Calculated properties

## Hg2MgZnS4 (P3m1), 1 + 1 superlattice
optB88-vdW results
remark: doubtful: it includes the strain energy of another functional's geometry
formation energy: -0.70 eV/atom

## Cd2AuScTe4 (R3m)
r2SCAN meta-GGA results
magnetic moment: 0.00 μB/atom

## BiNaSSe(11-20) surface (#160), 4.1 Å thick film
HSE06@PBE results
theoretical band gap: 2.89 eV

## beta-Sn (I41/amd), at 1 GPa
MACE-MPA-0 (machine-learned potential) results
lowest optical phonon at the zone centre (negative if imaginary): 48.94 cm⁻¹

## Ca2P2Se6 (#14)
r2SCAN meta-GGA results
formation energy: -1.06 eV/atom

## antifluorite dipotassium selenide (#225)
DFT (PBEsol) results
density: 2.392 g/cm³
mean distance to the nearest neighbour: 3.284 Å
lattice constant a: 7.585 Å
mean distance from the K site to its 4 nearest neighbours: 3.284 Å
observed: density = 2.29 g/cm³ (cubic, 298 K), a = 7.691 Å (fluorite or antifluorite)

## NaBr2 (#12)
r2SCAN meta-GGA results
volume: 30.6 Å³/atom

## LuLa4 (#87)
r2SCAN meta-GGA results
largest atomic moment: 0.34 μB
magnetisation: 0.00 T
size of the spin polarisation at Fermi level: 0.0 %
lead of parallel spins over the best other order: -14 meV per magnetic atom

## WY2Ba3O9 (#164)
r2SCAN meta-GGA results
formation energy: -3.27 eV/atom

## Cs2SiTe3 (#12)
DFT (PBE) results
volume: 55.4 Å³/atom

## Ca2SrPN (#62)
r2SCANh results
theoretical band gap: 1.88 eV

## aluminum trihydride (#167), at 3 GPa
DFT-LDA results
volume: 7.3 Å³/atom
observed: AlH3 (Pnnm) at ambient pressure: volume = 9.52 Å³/atom (293 K, diffraction)

## fluorite-type PtGa2 (Fm-3m)
r2SCAN meta-GGA results
share of sunlight that a flat surface absorbs: 22 %
plasmonic quality −ε1/ε2 at 633 nm: 2.57
reflectance at 633 nm: 84 %
transmittance of daylight through a film 10 nm thick: 50 %
contrast of the reflectance between polarisations at 633 nm: 0 points
ratio of the second-greatest to the greatest of the three principal plasma energies: 1

## rock-salt lanthanum monosulphide (#225)
WC results
theoretical band gap: 0.00 eV
observed: band gap = 0 eV (a metal, no gap)

## face-centered cubic iridium, at 8 GPa
PET-OMAD-S (machine-learned potential) results
volume: 13.8 Å³/atom
observed: Ir (Fm-3m) at ambient pressure: volume = 14.15 Å³/atom (diffraction)

## 2H-silver cobaltite
DFT (PBEsol) results
shear modulus (Hill average): 57.58 GPa
Young's modulus (Hill average): 156.8 GPa
elastic constant C11: 308.9 GPa
elastic constant C12: 109.6 GPa
elastic constant C13: 120.6 GPa
elastic constant C33: 385.5 GPa

## alpha-elemental boron, -1.6% (10-10) biaxial strain
PBEsol+D3(BJ) results
theoretical band gap: 1.28 eV
observed: unstrained B (phase not stated): band gap = 1.6 eV (298 K, indirect)

## Ni7CrC (#216)
DFT (PBE) results
volume: 10.7 Å³/atom

## SrSbS2Cl (#62)
r2SCAN+rVV10 results
density: 3.92 g/cm³
cohesive energy: 3.96 eV/atom

## ordered CaTe0.75Se0.25 (#221)
DFT (PBEsol) results
longitudinal speed of sound in a polycrystal: 4.271 km/s
transverse speed of sound in a polycrystal: 2.507 km/s
elastic Debye temperature: 266.9 K

## ordered HgTe0.75S0.25 (#215)
DFT (PBEsol) results
remark: doubtful
transverse speed of sound in a polycrystal: 1.206 km/s

## Al4RhIr3 (#229)
DFT (PBEsol) results
formation energy: -0.97 eV/atom

## V2LiO2F3 (#9)
PBE+U results
largest spin moment on one atom: 1.950 μB

## PtKRbTe2 (#44)
r2SCAN+rVV10 results
density: 5.75 g/cm³
energy above competing phases: 4 meV/atom
cohesive energy: 3.49 eV/atom